Simulation summary

formula  method  volume [Å³/atom]  measured
PuNi3-type Ni3Y  DFT-r2SCAN  14.1  volume 14.57 Å³/atom (diffraction)